| formula | symmetry | experiment | method | bulk modulus [GPa] |
|---|---|---|---|---|
| monoclinic Ge(TeO₃)₂ | P2₁/c | - | r²SCAN | 39 |
| cubic Ta₂WRu | F4̄3m | - | PET-OMAD-S (machine-learned potential) | 247 |
| tetragonal ordered YIn₀.₇₅Al₀.₂₅ | P4/mmm | - | r²SCAN | 63 |
| trigonal PbYIO₆ | P3̄1c | - | r²SCAN+rVV10 | 90 |
| tetragonal KAlSe₂ | I4/mcm | - | PBEsol+D3(BJ) | 34 |
| tetragonal Ti₅AuGa₄ | P4/mmm | - | r²SCAN | 130 |
| cubic Zr₃Ga | Pm3̄n | - | r²SCAN | 105 |
| FePt5As | P4/mmm | - | r²SCAN | 218 |
| monoclinic Mg₂Pd₃P₂ | C2/m | - | r²SCAN | 117 |
| orthorhombic CdHg₂Zn₃S₆ | Pmm2 | - | Stillinger-Weber (force field) | 75 |
| NiCoS4 | P2/m | - | r²SCAN+rVV10 | 71 |
| monoclinic Ti₂Al₆Si | C2/m | - | r²SCAN | 110 |
| monoclinic Ga₂Te₂Se | Cc | Ga2Te2Se (defect zincblende, periodic 2D vacancy structures, F-43m): bulk modulus = 45 GPa (powder, 300 K, high-pressure X-ray diffraction in diamond anvil cell) | r²SCAN+rVV10 | 30 |
| HfCu3S4 | I-42m | - | PET-MAD-S 1.6 (machine-learned potential) | 82 |
| orthorhombic Sc₇Zr | Pmm2 | - | r²SCAN | 61 |
| rhombohedral Zr₂Nb₅ | R3̄m | - | PBEsol | 145 |